DFT results

1. AuAgBaF₆ (C2, #5): r²SCAN ΔH$_f$ -2.18 eV/atom
2. Li$_2$Zr$_3$N$_4$ (P3m1): r²SCAN ΔH$_f$ -1.58 eV/atom
3. rhodochrosite (MnCO3) (R-3c): rVV10 ΔH$_f$ -1.52 eV/atom; vs experiment: formation enthalpy = -895.4 kJ/mol (single crystal, 298 K)
4. LaYSb (I4/mmm): r²SCAN+rVV10 ΔH$_f$ -1.02 eV/atom
5. Ba$_4$MgTe$_5$ (R$\bar{3}$m): r²SCAN+D3(BJ) (remark: doubtful: it includes the strain energy of another functional's geometry) ΔH$_f$ -1.85 eV/atom
6. NiGeWO$_6$ (P2/c): r²SCAN+U ΔH$_f$ -1.91 eV/atom
7. fluorapatite (Ca$_5$(PO$_4$)$_3$F): r²SCAN+D3 ΔH$_f$ -3.31 eV/atom; vs experiment: formation enthalpy = -13744 kJ/mol for Ca10(PO4)6F2 (apatite, 298.15 K)
8. MoI$_2$ (Cmce): r²SCAN ΔH$_f$ -0.47 eV/atom; vs experiment: formation enthalpy = -105 kJ/mol
9. Au5SbS4 (P-1): r²SCAN ΔH$_f$ -0.05 eV/atom
10. CeSmN$_2$ (R$\bar{3}$m): r²SCAN ΔH$_f$ -1.73 eV/atom
11. NdAu6Si2 (P4/mmm): r²SCAN ΔH$_f$ -0.39 eV/atom
12. HfZrCCl$_2$ (P3m1): r²SCAN+rVV10 ΔH$_f$ -1.76 eV/atom
13. orthorhombic Cr$_7$C$_3$: PBE+D3 ΔH$_f$ -0.15 eV/atom; vs experiment: formation enthalpy = -149.2 kJ/mol (298 K, adiabatic oxygen combustion calorimetry)
14. Rb$_2$AuBi (Cmcm): r²SCAN ΔH$_f$ -0.52 eV/atom
15. Y$_2$Au$_6$In (C2/m): r²SCAN ΔH$_f$ -0.66 eV/atom
16. ScIrZn$_2$ (I4/mmm): optB86b-vdW (remark: doubtful: it includes the strain energy of another functional's geometry) ΔH$_f$ -0.56 eV/atom
17. HfZrSe$_2$Te$_2$ (C2/m): HSE06+D3(BJ) ΔH$_f$ -1.26 eV/atom
18. V$_6$MoRu (P4/mmm): MS-PBEl (remark: doubtful: it includes the strain energy of another functional's geometry) ΔH$_f$ -0.22 eV/atom
19. V2CS2 (R-3m): r²SCAN+rVV10 ΔH$_f$ -0.88 eV/atom
20. FePd5Au2 (I4/mmm): r²SCAN ΔH$_f$ -0.09 eV/atom
21. PdPtGe (P6$_3$mc): r²SCAN ΔH$_f$ -0.48 eV/atom
22. La$_2$Pd$_4$Pt$_2$P (I4/mmm): r²SCAN ΔH$_f$ -0.94 eV/atom
23. C7H8ClNO (P21/c): r²SCAN+rVV10 ΔH$_f$ -0.23 eV/atom
24. Hf2TiAuC (P4/mmm): r²SCAN ΔH$_f$ -0.69 eV/atom
25. Co$_2$VSi (P4/mmm): r²SCAN ΔH$_f$ -0.31 eV/atom
26. ZnC2O4 (P21/c): r²SCAN+rVV10 ΔH$_f$ -1.37 eV/atom; vs experiment: formation enthalpy = -984.7 kJ/mol (powder)
27. Hf$_2$Ta$_2$CN$_3$ (P$\bar{3}$m1): HSE (remark: doubtful: it includes the strain energy of another functional's geometry) ΔH$_f$ -1.33 eV/atom
28. chalcopyrite CuGaS$_2$: LDA ΔH$_f$ -0.70 eV/atom
29. W$_6$PtRh (P4/mmm): r²SCAN ΔH$_f$ 0.10 eV/atom
30. RuZrWN$_2$ (R3m): GGA-PBEsol ΔH$_f$ -0.62 eV/atom
31. ZrW$_2$NbC$_4$ (C2/m): SevenNet-0 (machine-learned potential) ΔH$_f$ -0.34 eV/atom
32. Ti$_2$CN (Pmma): r²SCAN ΔH$_f$ -1.32 eV/atom